First-principles data

crystal & space group & experiment & theory & orientation-averaged shear modulus G [GPa] & E (polycrystalline average) [GPa] & isotropic Poisson's ratio & c$_{11}$ [GPa] & c$_{12}$ [GPa] & c$_{13}$ [GPa] \\
\hline
BaMnF$_{4}$ (barium manganese fluoride) & Cmc2$_{1}$, no. 36 & - & AM05 & 21.3 & 56.6 & 0.328 & 126 & 37.3 & 56.2 \\
Ca$_{4}$GdO(BO$_{3}$)$_{3}$ & Cm, no. 8 & - & revPBE+D3 & 40.6 & 107 & 0.321 & 163 & 64.0 & 79.2 \\
rock-salt YbSe & Fm$\bar{3}$m, no. 225 & - & AM05 & 43.6 & 104 & 0.195 & 154 & 8.7 & 8.7 \\
B1 KI & - & shear modulus 6 GPa, Young's modulus 14 GPa, Poisson's ratio 0.29 (isotropic average of measured elastic constants), C11 27.71 GPa (NaCl type, single crystal, 298 K, adiabatic), C12 4.3 GPa (cubic, single crystal, 298 K) & HSEsol & 6.33 & 16.2 & 0.279 & 29.6 & 3.5 & 3.5 \\
L12 Zr$_{3}$Al & - & Young's modulus 135 GPa (L1_2) & vdW-DF2 & 49.8 & 127 & 0.272 & 136 & 70.9 & 70.9 \\
skutterudite CoAs$_{3}$ & - & - & BEEF-vdW & 80.1 & 191 & 0.190 & 223 & 42.1 & 42.1 \\
LiCrGe2O6 & P21/c & - & PBE+U & 56.0 & 141 & 0.256 & 179 & 75.8 & 60.6 \\
chalcopyrite CuInSe$_{2}$ & I$\bar{4}$2d, no. 122 & shear modulus 21.81 GPa (polycrystal, 295 K, from pulse-echo speeds of sound), Young's modulus 68.8 GPa (chalcopyrite, ultrasound), Poisson's ratio 0.35 (polycrystal, 295 K, from pulse-echo speeds of sound) & PBE0 & 23.9 & 63.1 & 0.319 & 76.1 & 47.8 & 48.8 \\
AlB2-type TaB2 & P6/mmm & shear modulus 228 GPa (powder), Young's modulus 550 GPa & revTPSS & 215 & 528 & 0.227 & 632 & 146 & 220 \\
zinc-blende HgTe & - & shear modulus 14.7 GPa, Young's modulus 39.4 GPa (290 K, Hill average from single-crystal stiffnesses), Poisson's ratio 0.35 (290 K, Hill average from single-crystal stiffnesses), C11 54.8 GPa (zincblende, 290 K), C12 36.6 GPa (cubic) & AM05 & 15.0 & 39.8 & 0.330 & 50.3 & 33.3 & 33.3 \\
zircon-type HoVO$_{4}$ & - & C11 246.4 GPa & LDA & 56.3 & 151 & 0.342 & 292 & 61.2 & 98.1 \\
Ti2GeC MAX phase & P63/mmc & - & SCAN & 117 & 286 & 0.220 & 313 & 84.5 & 106 \\
CsCl-type CsBr & Pm-3m & shear modulus 8.85 GPa (CsCl structure, polycrystal, 298 K, Voigt-Reuss-Hill average of single-crystal constants, from single-crystal elastic constants), Young's modulus 22 GPa, Poisson's ratio 0.262 (CsCl type, single crystal, 298 K, Hill average of single-crystal constants, ultrasonic pulse), C11 34.4 GPa (at 4.2 K, on a single crystal), C12 8.4 GPa (CsCl structure, single crystal, 298 K, adiabatic, ultrasonic) & LAK & 10.2 & 25.9 & 0.274 & 34.0 & 11.7 & 11.7 \\
α-MoSi$_{2}$ & - & shear modulus 162.9 GPa (tetragonal, 298 K, about 95% dense, 5.966 g/cc), Young's modulus 440 GPa (at room temperature), Poisson's ratio 0.165 (tetragonal, about 95% dense, 5.991 g/cc), C11 417 GPa, C12 104.2 GPa, C13 87.5 GPa (C11b, single crystal, 0 K values) & PBE0 & 209 & 482 & 0.155 & 455 & 121 & 96.1 \\
calcite-type CoCO$_{3}$ & - & - & r²SCAN+D4 & 61.8 & 161 & 0.306 & 270 & 121 & 87.7 \\
cubic ZrN & - & shear modulus 157 GPa (cubic rocksalt), Young's modulus 510 GPa (fcc), Poisson's ratio 0.25, C11 471 GPa (rock salt), C12 88 GPa (295 K, neutron scattering) & PBE+D3 & 157 & 394 & 0.252 & 578 & 108 & 108 \\
alpha-AlO(OH) & - & shear modulus 117.2 GPa (by Brillouin spectroscopy, on a single crystal) & optB88-vdW & 115 & 276 & 0.197 & 325 & 90.7 & 75.1 \\
cubic perovskite RbCaF$_{3}$ & - & shear modulus 27.28 GPa (perovskite, 298 K, Hill average of measured single-crystal constants, ultrasonic pulse), Poisson's ratio 0.27 (cubic perovskite, 298 K, Hill average of measured single-crystal elastic constants, ultrasonic pulse) & r²SCAN+rVV10 & 30.8 & 78.4 & 0.274 & 129 & 22.3 & 22.3 \\
orthorhombic BeSiN$_{2}$ & Pna2$_{1}$, no. 33 & - & vdW-DF3-opt2 & 177 & 421 & 0.190 & 501 & 122 & 77.0 \\
diamond-cubic Ge & - & shear modulus 55.3 GPa, Young's modulus 138 GPa, Poisson's ratio 0.278 (close to -s12/s11, cube-axis value), C11 128.5 GPa (300 K), C12 48.3 GPa (single crystal, 298 K) & r²SCANh & 58.1 & 139 & 0.192 & 132 & 46.2 & 46.2 \\